Formula & Space group & System & Functional & Remark & Result & lab value \\
\hline
CsPb2CrBr8 & P-1 & - & r2SCAN+U+rVV10 & - & distance to the convex hull 22 meV atom⁻¹; density ρ 5.20 g/cc; formation enthalpy with spin-orbit coupling -1.158 eV/atom & - \\
orthorhombic Mg$_{2}$ZnS$_{3}$ (magnesium zinc sulfide) & Cmc2$_{1}$ & neutral Zn vacancy (V$_{\mathrm{Zn}}$), under zinc-rich conditions & r2SCAN meta-GGA & - & ΔE$_{f}$ 4.97 eV & - \\
monoclinic Cu$_{2}$Al$_{2}$Te$_{3}$Se & C2 & F-on-Te substitution (F$_{\mathrm{Te}}$), 2a site (0, 0.74, 0), most favorable growth conditions for the defect & r2SCAN+rVV10 with HSE06 band edges & - & formation energy E$_{f}$ of the defect with charge +1 for a Fermi level at the top of the valence band 1.67 eV; formation energy E$_{f}$ of the defect with charge 0 for a Fermi level at the top of the valence band 3.10 eV; formation energy E$_{f}$ of the defect with charge -1 for a Fermi level at the top of the valence band 3.99 eV & - \\
hexagonal Zr$_{6}$ZnTe$_{2}$ (zirconium zinc telluride) & P$\bar{6}$2m & - & r2SCAN meta-GGA & metallic, and in good metals electrons carry most of the heat & electronic thermal conductivity from the Wiedemann–Franz law at 300 K 8.7 W/mK; B/G 2.07; longitudinal elastic wave velocity (v$_{l}$) 5.07 km s⁻¹; S-wave velocity V$_{S}$ 2.75 km s⁻¹; v$_{m}$ 3.07 km s⁻¹; θ$_{Debye}$ 327 K; minimum lattice thermal conductivity 0.75 W/mK & - \\
hexagonal Sc$_{3}$Pt$_{3}$Zn$_{2}$ intermetallic & P6$_{3}$/mcm & - & r2SCAN meta-GGA & - & width of the hyperbolic region 0.00 eV; mean interband ε″ (800–2500 nm) 48 & - \\
tetragonal NiPt$_{3}$Cu$_{12}$ intermetallic & P4/mmm & - & r2SCAN meta-GGA & - & mean Bader charge on nickel atoms -0.06 e; mean Bader charge on platinum atoms -0.69 e; mean Bader charge on copper atoms 0.18 e & - \\
orthorhombic Ag$_{2}$HgPbSe$_{2}$Te$_{2}$ & Fmm2 & - & PET-OMAD-S (machine-learned potential) & - & enthalpy of formation -0.06 eV/atom & - \\
amorphous Ta40Ti36Si24 & - & - & r2SCAN meta-GGA & a learned potential made the glass; this method failed its lab check & sum of electronic and vibrational thermal conductivities at 300 K 4.14 W/mK; k$_{e}$ (T = 300 K) 3.72 W/mK; phononic thermal conductivity k$_{ph}$ at 300 K 0.42 W/mK & - \\
tetragonal CaAu$_{2}$In$_{2}$ intermetallic & I4/mmm & (100) face, 6.5 Å thick film & DFT (PBEsol) & - & surface energy γ 0.80 J/m² & - \\
triclinic (C$_{4}$H$_{8}$N$_{10}$)Cl$_{2}$·2H$_{2}$O & P$\bar{1}$ & - & r2SCAN+rVV10 & - & hole effective mass at 7° from the c axis 2.0 m_e; hole effective mass at 5° from the normal to the bc plane 5.5 m_e; hole effective mass at 6° from the normal to the ac plane 14 m_e & - \\
cubic Mg$_{3}$CdSe$_{4}$ (magnesium cadmium selenide) & P$\bar{4}$3m & - & r2SCAN meta-GGA & signs depend on the cell's orientation & second-order non-linear optical coefficient d14 7.18 pm/V & - \\
trigonal YbTiSbO$_{6}$ & P312 & - & r2SCAN meta-GGA & - & Sb quadrupolar coupling constant C$_{Q}$ (absolute value) 37.7 MHz; Sb NQR frequency ν$_{NQR}$ (highest line) 11.3 MHz; V$_{zz}$ at the O nucleus 6.45 ×10²¹ V/m²; O-site field-gradient asymmetry parameter 0.62; O quadrupolar coupling constant C$_{Q}$ (absolute value) 3.99 MHz; O NQR frequency ν$_{NQR}$ (highest line) 1.13 MHz & - \\
CrWO4 & P21/c & - & r2SCAN+U & - & computed E$_{g}$ 0.29 eV & - \\
trigonal LiMgAlH$_{6}$ (lithium magnesium aluminum hydride) & P321 & - & r2SCAN meta-GGA & signs depend on the cell's orientation & second-order non-linear optical coefficient d11 0.47 pm/V & - \\
paralstonite BaCa(CO$_{3}$)$_{2}$ & - & electrons as charge carriers & HSE06 with spin–orbit coupling & - & Seebeck coefficient at 300 K and a carrier concentration of 1e+18 cm⁻³ -494 μV K⁻¹; Seebeck coefficient at 300 K and a carrier concentration of 1e+19 cm⁻³ -298 μV K⁻¹; Seebeck coefficient at 300 K and a carrier concentration of 1e+20 cm⁻³ -124 μV K⁻¹; Seebeck coefficient at 300 K and a carrier concentration of 1e+21 cm⁻³ -27 μV K⁻¹ & - \\
trigonal Sr$_{3}$Si$_{5}$ (strontium silicide) & P31m & neutral He interstitial defect (He$_{\mathrm{i}}$), supercell of 24 atoms & HSE06 hybrid DFT & - & density of electronic states g(E) within roughly 0.4 eV on either side of the Fermi level 0.236 states/eV per atom & - \\
CaBiMnO5 & P21/c & - & r2SCAN+U & - & average Bader volume per Ca atom 12.4 Å³; average Bader volume per Bi atom 21.2 Å³; average Bader volume per Mn atom 7.9 Å³; average Bader volume per O atom 16.8 Å³ & - \\
WFe3Si2 & P4/mmm & - & r2SCAN meta-GGA & - & density of electronic states g(E) within roughly 0.4 eV on either side of the Fermi level 0.487 states/eV per atom & - \\
rhombohedral PbCdSSe & R3m & - & PET-MAD-S 1.6 (machine-learned potential) & - & cell volume per atom 24.6 A^3/atom & - \\
cubic Ni$_{2}$SiO$_{4}$ & Fd$\bar{3}$m & (110) biaxial strain, ε = +1.6% & rigid-ion Morse (force field) & - & cell volume per atom 9.7 A^3/atom & unstrained Ni2SiO4 (Fd-3m): volume 9.30 Å³/atom (296 K, diffraction) \\
CuAl$_{0.75}$Ga$_{0.25}$S$_{2}$ & I$\bar{4}$2d & disordered solid solution & HSE06 hybrid DFT & - & energy gap to the conduction band edge at the zone-boundary point k = (0, 0, 1) 3.27 eV & - \\
cubic InAl$_{3}$As$_{4}$ (indium aluminum arsenide) & P$\bar{4}$3m & - & r2SCAN with spin–orbit coupling & - & intrinsic σ/τ at 900 K 0.00018 ×10¹⁸ per Ω m s & - \\
monoclinic Sr$_{2}$ZrSnO$_{6}$ (strontium zirconium tin oxide) & Pm & - & HSE06 hybrid DFT & without LO-TO splitting & top zone-centre optical mode 766 cm-1 & - \\
CaF2 & Fm-3m & La on Ca's site next to Y on Ca's site & HSE06 hybrid DFT & the host may rearrange around La_Ca–Y_Ca(0) & transition level ε(0/1+) measured from the VBM 7.95 eV; transition level ε(0/1+) measured down from the CBM 1.50 eV & - \\